DFT results

compound; space group; method; mean atomic volume [Å³ per atom]; observed
YPd5Se; P4/mmm; r2SCAN meta-GGA; 17.3; -
BaAuSi3; I4mm; r2SCAN+SOC; 20.6; -
K2UTe3; C2/m; r2SCAN+rVV10; 37.3; volume 37.38 Å³/atom (diffraction)
ScZr4In; Cmmm; PET-MAD-S 1.6 (machine-learned potential); 23.0; -